With DFT-r2SCAN, we obtain for tetragonal InPd2Y2 (P4/mbm) a SC gap of 0.024 meV, a London penetration length of 65 nm, a coherence length of 2900 nm, a phonon-enhanced Sommerfeld coefficient of 8.5 mJ/(K² mol of formula units), a Fermi-level density of states g(E_F) summed over spin of 0.52 per eV per atom and a ħω_p of 3.6 eV.
With r2SCAN+rVV10 with HSE06 band edges, we obtain for Fm-3m ZrO2(111) on P63mc ZnO(10-10) a ΔE_v (film relative to the substrate) of -0.469 eV and a ΔE_c (film relative to the substrate) of 2.00 eV.
Calculations on Sr2CuGa3Al4 (P-4m2) with DFT-r2SCAN yield an E of 81.5 GPa, a Poisson's ratio of 0.29, a crystal density of 4.50 g cm⁻³ and a bulk modulus −V(∂P/∂V) of 64.1 GPa.
When unstrained TaKO3 (Pm-3m) is measured, the highest zone-centre phonon is 543 cm⁻¹ (powder, 300 K, infrared reflectivity). With DFT-PBEsol, we obtain for perovskite TaKO3 (applied [001]–[110] shear of +5.4%) (remark: without LO-TO splitting) a highest phonon wavenumber at q = 0 (without LO–TO splitting) of 551 cm^-1.
Calculations on orthorhombic CuIrBa2 (Amm2) with DFT-HSE06 yield a calculated band-gap energy of 0.0 eV.
Calculations on C12H8ClNO2S2 (P-1) with r2SCAN+rVV10 yield an E(VB) − E(VB−1) of 0.19 eV.
Calculations on monoclinic AuNaRb3ICl2 (Pm) (applied [100]–[010] shear of +0.75%) with DSH+SOC yield a calculated band-gap energy of 4.6 eV.
With DFT-r2SCAN, we obtain for La3RuPt2Sn3 (P-62m) a platinum 5d occupation number per atom of 9.0, a band center ε_5d − E_F of occupied Pt states of -3.32 eV, a tin 5s occupation number per atom of 1.3, a band center ε_5s − E_F of occupied Sn states of -7.40 eV, a tin 5p occupation number per atom of 2.7 and a band center ε_5p − E_F of occupied Sn states of -2.58 eV.
With DFT-HSE06, we obtain for trigonal DyCaCsCl6 (P312) (remark: 4f levels left out) a calculated smallest direct band-gap energy E_g,dir of 7.06 eV.
Calculations on tetragonal AgCsO (I4/mmm) (cell parameters taken from CsAuO) with DFT-HSE06 yield a calculated band-gap energy of 2.7 eV.
With DFT-r2SCAN, we obtain for monoclinic Au6Sc2Y (C2/m) a V_zz(Y) of -2.23 ×10²¹ V/m², an Y quadrupolar asymmetry parameter η_Q of 0.89, a V_zz(Sc) of -0.81 ×10²¹ V/m², a Sc quadrupolar asymmetry parameter η_Q of 0.16, a size of the Sc NMR quadrupolar coupling C_Q of 4.32 MHz and a highest-frequency Sc NQR line of 0.923 MHz.
Calculations on tetragonal VCs2Br5 (I4mm) with r2SCAN+U+rVV10 yield a magnetization of 0.077 T.
Calculations on trigonal Ga5In3Se5S3 (P3m1) (under biaxial strain of -1.5% in the (0001) plane) with PET-OMat-S+D3(BJ) (machine-learned potential) yield an E(ε) − E(0) of 3.580 meV/atom and a mean in-plane stress (negative in compression) of -1.566 GPa.
With DFT-r2SCAN, we obtain for Ca3Ni6PtC2 (R-3m) a V_zz(Ni) of -2.43 ×10²¹ V/m², a size of the Ni NMR quadrupolar coupling C_Q of 9.51 MHz, a highest-frequency Ni NQR line of 4.76 MHz and a C quadrupolar asymmetry parameter η_Q of 0.00.
With vdW-DF-cx, we obtain for orthorhombic Ni2NbTaSi2 (Pmn2_1) a calculated band-gap energy of 0.0 eV.
Calculations on orthorhombic ScCs5O4 (Pmmn) with r2SCAN+rVV10 yield an E(VB) − E(VB−1) of 0.00 eV.
Calculations on tetragonal Rh5MnTi4 (P4/mmm) with DFT-r2SCAN yield a V_zz(Mn) of 0.52 ×10²¹ V/m², a Mn quadrupolar asymmetry parameter η_Q of 0.00, a size of the Mn NMR quadrupolar coupling C_Q of 4.17 MHz and a highest-frequency Mn NQR line of 1.25 MHz.
Calculations on the (001) surface of tetragonal NiPt2 (I4/mmm) (film 16.5 angstroms in thickness) with DFT-r2SCAN yield a N(E) within ~0.2 eV of E_F of 0.864 states/eV per atom, a spin polarization near the Fermi level of -56.60 %, a maximum site-projected spin moment of 1.121 μB and a μ_orb of the most magnetic element of 0.023 μB.
Calculations on electron transport in hexagonal Pt2YB (P6_222) with r2SCAN + SOC (remark: The undoped crystal's own electrons and holes change the coefficient by 10 μV/K or more up to 10²⁰ per cm³ at 300 K, up to 10²¹ at 600 K and up to 10²¹ at 900 K, and the second set's often at heavier doping and lower temperature too. Those values hang on the overlap, and on giving electrons and holes the same relaxation time. r2SCAN can close a real gap. HSE06 gives these bands no gap) yield a peak τ-scaled power factor σS²/τ at 300 K of 3.7 ×10¹⁰ W/(m K² s), a peak τ-scaled power factor σS²/τ at 600 K of 12 ×10¹⁰ W/(m K² s) and a peak τ-scaled power factor σS²/τ at 900 K of 22 ×10¹⁰ W/(m K² s).
In the lab, ZnNa2Si2O6 (Fdd2) shows a density of 3.1 g/cm³ (zinc chkalovite). Calculations on orthorhombic ZnNa2Si2O6 (Fdd2) with DFT-r2SCAN yield an E_hull of 0.0 meV/atom, a cohesive energy of 5.27 eV per atom and a crystal density of 3.11 g cm⁻³.
With DFT-HSE06, we obtain for trigonal TcAgNaF6 (P-31c) a calculated band-gap energy of 4.0 eV.
Calculations on tetragonal NbTiBa2O6 (P4/mmm) (applied [100]–[001] shear of +2.25%) with DFT-r2SCAN yield a N(E) within ~0.2 eV of E_F of 0.213 states/eV per atom, an E(ε) − E(0) of 2.239 meV/atom and a shearing stress of 2.400 GPa.
With DFT-PBEsol, we obtain for Zn2Be3Te5 (I-4m2) a lowest zone-center optical phonon frequency (negative if imaginary) of 47.51 cm^-1.
Calculations on tetragonal ThNCl (P4/nmm) with r2SCAN+rVV10 yield a compression modulus of 96 GPa.